Computed values

rhombohedral palladium tetrafluoride (space group R3) / HSE06 / calculated least direct gap: 2.97 eV
monoclinic Cl₄Li₃Rb (space group C2/m) / HSE06 / calculated least direct gap: 6.78 eV
tetragonal CaO₄Sb₂ (space group I4/mmm) / HSE06 / calculated least direct gap: 2.16 eV
tetragonal dicalcium manganate (space group I4/mmm) / r2SCAN+U / calculated least direct gap: 1.40 eV
cubic As₄Cu₃La₃ (space group I4̄3d) / HSE06 / calculated least direct gap: 0.93 eV
tetragonal I₂K₄Te (space group P4₁22) / r2SCAN+rVV10 / calculated least direct gap: 2.07 eV
KBiTe2 (space group R-3m) / HSE06 / calculated least direct gap: 1.89 eV
cubic Cs₂F₆HgPd (space group Fm3̄m) / HSE06 / calculated least direct gap: 2.81 eV / density: 6.23 g/cm³
NaH (space group P63/mmc) / r2SCAN+rVV10 / calculated least direct gap: 4.36 eV
KSc2InSe4 (space group C2/m) / HSE06 / calculated least direct gap: 1.60 eV
trigonal PbS₆Sn₂ (space group P3̄1m) / HSE06 / calculated least direct gap: 1.67 eV
cubic AuGaZr (space group F4̄3m) / HSE06 / calculated least direct gap: 1.01 eV
triclinic Fe₄MgMoO₈ (space group P1̄) / r2SCAN+U / calculated least direct gap: 1.15 eV
orthorhombic CuHfNaS₃ (space group Cmcm) / HSE06 / calculated least direct gap: 1.59 eV; vs lab value: CuHfNaS3 (Pnma): band gap 1.5 eV (powder, diffuse reflectance)
trigonal AsO₆Sc₃ (space group P3̄) / r2SCAN+D4 / calculated least direct gap: 3.37 eV
chalcopyrite zinc silicon arsenide / HSE06 / calculated least direct gap: 1.78 eV / density: 4.66 g/cm³ / energy above competing phases: -101 meV/atom; vs lab value: smallest direct gap 2.13 eV (chalcopyrite, 298 K), density 4.7 g/cm³ (chalcopyrite)